Simulation summary

Calculations on the lanthanum ruthenium germanide La5RuGe3 in P63/mcm with r²SCAN yield a net magnetic moment of 0.00 μB per atom.
With r²SCAN, we obtain for HfNb6C2N5 in Imm2 (at 4 GPa) a density of states within about 0.4 eV of the Fermi level of 0.397 states/eV per atom.
With r²SCAN, we obtain for the rhodium germanide RhGe in Pnma a formation energy of -0.56 eV per atom. Measurements on it find a formation enthalpy of -113.8 kJ/mol, or -0.5897 eV/atom (direct synthesis calorimetry).
Calculations on C12H24CdN10O10 in P-1 with r2SCAN+rVV10 yield an electrons per atom (filled shells, Cd 4d) of 10, a band centre from the valence band top (filled shells, Cd 4d) of -6.05 eV, an electrons per atom (filled shells, C 2p) of 2.5, a band centre from the valence band top (filled shells, C 2p) of -5.58 eV, an electrons per atom (filled shells, O 2p) of 4.9 and a band centre from the valence band top (filled shells, O 2p) of -3.74 eV.
Calculations on nitrogen incorporated on the oxygen sublattice in Ba8Al10O5(BO3)12 in P-1 (crystallographic site 2i, (x, y, z) = (0.2, 0.85, 0.33)) with r2SCAN with HSE06 band edges (remark: further charges may be stable) yield a zero phonon line (electron capture at charge 0) of 3.53 eV, a relaxation energy (electron capture at charge 0) of 1.24 eV, a mean phonon energy (electron capture at charge 0) of 93 meV, a lower bound on the Huang Rhys factor (electron capture at charge 0) of 13.3, a classical barrier to nonradiative capture (electron capture at charge 0) of 1.05 eV and an emission peak if radiative (electron capture at charge 0) of 2.28 eV.
With r²SCAN, we obtain for NASICON-type NaZr2(AsO4)3 an electrons per atom (filled shells, Zr 4d) of 1.7, a band centre from the valence band top (filled shells, Zr 4d) of -3.35 eV, an electrons per atom (filled shells, As 4s) of 0.5, a band centre from the valence band top (filled shells, As 4s) of -8.30 eV, an electrons per atom (filled shells, As 4p) of 1.1 and a band centre from the valence band top (filled shells, As 4p) of -4.62 eV.
With r²SCAN, we obtain for the (001) surface of CuHg2GaS4 in I-42m a surface ionization energy of 5.08 eV.
Calculations on Ag2As2O7 in C2/c with r²SCAN yield a formation energy of -0.86 eV per atom.
With r2SCAN+U, we obtain for the sodium bismuth copper oxide NaBiCu2O4 in P4/nmm a field gradient Vzz (Na) of -0.67 ×10²¹ V/m², a field gradient's asymmetry (Na) of 0.00, a quadrupole coupling size (Na) of 1.68 MHz, a highest NQR line (Na) of 0.839 MHz, a field gradient Vzz (Bi) of -47.4 ×10²¹ V/m² and a field gradient's asymmetry (Bi) of 0.00.
With HSE06+SOC, we obtain for an InAs1−xSbx (x = 0.75)/InxGa1−xSb (x = 0.875) heterostructure on a (001) InAs0.25Sb0.75 substrate (remark: a layer has next to no gap) an electron barrier from the first layer into the second of 0.251 eV, a hole barrier from the first layer into the second of -0.135 eV, a theoretical first layer's gap of -0.051 eV and a theoretical second layer's gap of 0.065 eV.
Calculations on a (011) slab of Lu7Y8CoO16(O2)8 in Cm with r²SCAN yield a surface energy of 1.06 J/m².
With r2SCAN with HSE06 band edges, we obtain for antisite molybdenum on the niobium sublattice in niobium molybdenum oxide Nb2MoO8 in P1 (Wyckoff site 1a, x = 0, y = 0, z = 0) (remark: further charges may be stable) a unpaired electrons (charge +1) of 0.00 and a unpaired electrons (charge 0) of 1.
With SevenNet-0 (machine-learned potential), we obtain for Ga3AlP2Sb2 in Cmm2 a lowest optical phonon at the zone centre (negative if imaginary) of 63.06 cm⁻¹.
Calculations on a (105) slab of strontium thorium arsenide SrTh2As3 in Immm with r2SCAN+rVV10 yield a surface energy of 1.06 J/m².
Calculations on intermetallic HfTiFeCo in F-43m with r²SCAN yield an electrons per atom (filled shells, Hf 5d) of 3.3, a band centre from the Fermi level (filled shells, Hf 5d) of -2.51 eV, an electrons per atom (filled shells, Ti 3d) of 2.9, a band centre from the Fermi level (filled shells, Ti 3d) of -2.06 eV, an electrons per atom (filled shells, Fe 3d) of 6.9 and a band centre from the Fermi level (filled shells, Fe 3d) of -1.74 eV.
With r2SCAN+rVV10, we obtain for the thallium gadolinium iodide Tl3GdI6 in C2 an energy above hull of 27 meV/atom, a cohesive energy of 3.05 eV/atom, a density of 5.72 g/cm³ and a formation energy with spin-orbit coupling of -0.987 eV/atom.